According to r2SCAN+D3(BJ), beta-Cu2HgI4 in I-42m has a V/N of 32 Å^3/atom. In experiments on Cu2HgI4 (I-42m), the volume is 32.45 Å³/atom (diffraction). According to GW (G0W0@HSE06), RbCsHOCl in P1 ((001) plane strained biaxially by +1.5%, remaining dimensions unchanged) has a computed energy gap of 6.0 eV. According to r2SCAN + SOC, holes in CsSnF3 in Pnma has a Seebeck coefficient S at T = 900 K and doping concentration 1e+18 cm⁻³ of 778 μV/K, a Seebeck coefficient S at T = 900 K and doping concentration 1e+19 cm⁻³ of 580 μV/K, a Seebeck coefficient S at T = 900 K and doping concentration 1e+20 cm⁻³ of 382 μV/K and a Seebeck coefficient S at T = 900 K and doping concentration 1e+21 cm⁻³ of 188 μV/K. According to DFT-r2SCAN, a (112)-oriented Hf3Y4O12 surface in P-1 (top layer O, then O and 4 O) has an out-of-plane displacement of outer oxygen atoms (positive away from the slab centre) of -0.38 Å. At the r2SCAN with HSE06 band edges level, a substitutional Mg impurity at the Al site (MgAl) in Al4GeO8 in C2/m (4i site at (0.24, 0, 0.64)) (remark: further charges may be stable) shows a PL band width W(300 K) for electron capture by the 0 state of 0.78 eV. At the DFT-HSE06 level, CuLaOSe in P4/nmm shows a computed energy gap of 2.7 eV. When CuLaOSe (P4/nmm) is measured, the band gap is 2.8 eV (powder, diffuse reflectance absorption edge). At the DFT-r2SCAN level, Al2NbTi9 in P4/mmm shows an average QTAIM charge of Ti of 0.49 e, an average QTAIM charge of Nb of -1.65 e and an average QTAIM charge of Al of -1.38 e. According to DFT-r2SCAN, PdBi2CaO6 in R3 has an ω_max of 655 1/cm, a highest LO phonon frequency at Γ of 650 1/cm, an average phonon frequency of 297 1/cm, a Debye temperature from the mean phonon frequency of 569 K, a width of the largest phonon bandgap of 30 1/cm and a zero-point energy of 55.2 meV per atom. According to DFT-r2SCAN, fluorite-type Sn2Pt in Fm-3m has an elastic shear modulus of 28.5 GPa, a modulus of elasticity in tension of 78.5 GPa, a Poisson ratio of 0.38, a calculated density of 10.6 g/cc, a B of 106 GPa and a universal anisotropy index (5G_V/GR + KV/KR − 6) of 0.07. According to DFT-r2SCAN, Pd6GaGe in P4/mmm has a Ge 4s PDOS per atom integrated over occupied states of 1.5, a band center ε_4s − EF of occupied Ge states of -8.27 eV, a Ge 4p PDOS per atom integrated over occupied states of 2.5 and a band center ε_4p − EF of occupied Ge states of -4.30 eV. At the DFT-r2SCAN level, LuBaHO2 in P3221 shows an O 2p PDOS per atom integrated over occupied states of 5.1, an oxygen 2p band centre (filled states only, valence band top at zero) of -1.83 eV, a H 1s PDOS per atom integrated over occupied states of 1.4 and a hydrogen 1s band centre (filled states only, valence band top at zero) of -1.79 eV. At the r2SCAN+U+rVV10 level, VS2O8 in C2/m (evaluated at temperature T = 300 K) shows a phonon thermal conductivity in the a direction inside one 100 nm grain of 1.2 W/(m·K). At the MACE-MPA-0 (machine-learned potential) level, AlGa3SbN3 in Pm shows a frequency of the lowest Γ-point optical mode (negative values denote imaginary frequencies) of 65.85 1/cm. According to r2SCAN+rVV10 with HSE06 band edges, the F-43m CdTe(110)/P63/mmc LiO(10-12) heterojunction has a barrier height for holes going from the film to the substrate of 1.48 eV and a barrier height for electrons going from the substrate to the film of -1.59 eV. According to DFT-r2SCAN, SnCdTeO6 in P312 (constrained to the CdGeTeO6 lattice) has a computed direct band gap of 3.194 eV. According to r2SCAN+D3, EuIr2Si2 in I4/mmm (remark: in its own antiferromagnetic order) has a magnetization M of 0.0 μ_B/atom.